Compound; Space group; Case; Method; Remark; Result; lab value
cubic Mg4GeP4; P-43m, no. 215; -; r2SCAN; -; bulk modulus 58 GPa; -
orthorhombic Y2Ir5B4; Fmmm, no. 69; -; r2SCAN; -; "Bader volume averaged over Y sites 14.2 Å3; Bader volume averaged over Ir sites 18.4 Å3; Bader volume averaged over B sites 7.8 Å3"; -
BaF2; -; Ba migration by the vacancy mechanism, fluorite-type, charge -2; RPA+ on HSE06's orbitals; not checked against measurements; migration energy for a nearest-neighbour jump of 4.38 Å 2.16 eV; -
pyrite FeS2; -; -; r2SCAN; -; "modulus of elasticity in shear 145 GPa; Young's modulus E 332 GPa"; shear modulus = 125.7 GPa (295 K, Voigt-Reuss-Hill average of measured elastic constants), Young's modulus = 286.8 GPa (pyrite, 298 K, average value)